Simulation summary

Within r²SCAN, Ag2Y3Si4 in C2/m is found to have a volume of 20.2 Å³/atom.

Within revTPSS, Al2CuZr in P4/mmm is found to have a volume of 16.0 Å³/atom.

Zn3Ru4Nb2 in P-3m1 was studied in r²SCAN, where its volume equals 14.5 Å³/atom.

Within r²SCAN, RbBe2(BO3)F2 in R32 is found to have a volume of 12.5 Å³/atom. In the lab, it shows a volume of 12.53 Å³/atom (293 K, diffraction).

gamma-InSe in R3m (+2% uniaxial strain along [1-100]) was studied in r2SCAN+D3(BJ), where its volume equals 29.8 Å³/atom.

Mn8Si in R-3m was studied in r²SCAN, where its volume equals 13.8 Å³/atom.

Within r²SCAN, double perovskite OsBa2LiO6 is found to have a volume of 13.3 Å³/atom. Measurements on it find a volume of 13.31 Å³/atom (diffraction).

Al4RuRh2 in R3m (+2% biaxial strain in the (0001) plane) was studied in HISS, where its volume equals 14.7 Å³/atom.

Within SG4, SnAl5 in Cmmm is found to have a volume of 17.9 Å³/atom.

Within r2SCAN+rVV10, Na3TlCl6 in C2 is found to have a volume of 25.4 Å³/atom.

Within r²SCAN, Hg2Zn3S4Te in Imm2 (-0.8% biaxial strain in the (001) plane) is found to have a volume of 23.5 Å³/atom.

Within r2SCAN+rVV10, ScGaSb2 in R3m is found to have a volume of 27.6 Å³/atom.

Within r²SCAN, Al2SrSiO3N2 in P2_12_12_1 is found to have a volume of 12.5 Å³/atom.

NbSr2O4 in I4/mmm was studied in r²SCAN, where its volume equals 14.6 Å³/atom.

CsK8Br in P3m1 was studied in optB86b-vdW, where its volume equals 66.4 Å³/atom.

Within GGA-PBEsol, Al2NP in P3m1 (at 2.5 GPa) is found to have a volume of 14.6 Å³/atom.

Within r²SCAN, SnTlPt6 in P4/mmm is found to have a volume of 16.5 Å³/atom.

Within MACE-MPA-0 (machine-learned potential), Ir3Si2 in C2/m is found to have a volume of 14.4 Å³/atom.

Au2Ca in Imma was studied in PET-OMat-S (machine-learned potential), where its volume equals 23.0 Å³/atom. Measurements on it find a volume of 21.88 Å³/atom (diffraction).

Within PET-MAD-S 1.6 (machine-learned potential), In3P2As in P-3m1 (+1% uniaxial strain along [0001]) is found to have a volume of 21.6 Å³/atom.

Within r²SCAN, TaHf7Mg3Na3N14 in R3 is found to have a volume of 11.5 Å³/atom.

Within r²SCAN, Zn4HfCd in P6/mmm is found to have a volume of 16.7 Å³/atom.

Within r²SCAN, Fe8Ni in I4/mmm is found to have a volume of 11.6 Å³/atom.

Within SevenNet-l3i5 (machine-learned potential), RbUO3 in Pm-3m is found to have a volume of 16.6 Å³/atom. As measured, RbUO3 (Pm-3m) has a volume of 16.15 Å³/atom (diffraction).